Computed values

According to r²SCAN+D4, C2ONSF (Pnma) has a mean atomic volume of 15.5 Å3/atom. When C2ONSF (Pnma) is measured, the volume is 16.34 Å³/atom (293 K, diffraction).
At the r²SCAN+rVV10 level, cubic calcium bismuth bromide Ca3BiBr3 (Pm-3m) shows a mean atomic volume of 32.6 Å3/atom.
At the r²SCAN+rVV10 level, trigonal Cr3TeBr6F (P3m1) shows a mean atomic volume of 25.0 Å3/atom.
According to PBE+D3(BJ)+SOC, perovskite BaSnO3 (20 GPa) has a mean atomic volume of 13.1 Å3/atom. Measurements on BaSnO3 (Pm-3m) at ambient pressure find a volume of 13.87 Å³/atom (diffraction).
At the r²SCAN+rVV10 level, monoclinic cobalt zirconium chloride CoZrCl7 (C2/m) shows a mean atomic volume of 24.4 Å3/atom.
According to r²SCAN+rVV10, VMnNi6 (P4/mmm) has a mean atomic volume of 10.9 Å3/atom.
According to EAM (force field), rhombohedral intermetallic TiCuAl2 (R3m) has a mean atomic volume of 15.9 Å3/atom.
At the PET-OMAD-S (machine-learned potential) level, rock-salt HgS (Fm-3m) shows a mean atomic volume of 20.2 Å3/atom. In the lab, HgS (F-43m) shows a volume of 25.05 Å³/atom (diffraction).
According to r²SCAN+rVV10, rhombohedral CaZnAsF (R-3m) has a mean atomic volume of 18.0 Å3/atom.
At the r²SCAN level, monoclinic sodium beryllium iodide Na2BeI4 (P2_1) shows a mean atomic volume of 36.0 Å3/atom.
At the r²SCAN+rVV10 level, multilayer Ti2CO2 MXene shows a mean atomic volume of 10.8 Å3/atom.
According to r²SCAN+rVV10, orthorhombic lanthanum gallium antimonide LaGaSb2 (C222_1) has a mean atomic volume of 27.5 Å3/atom.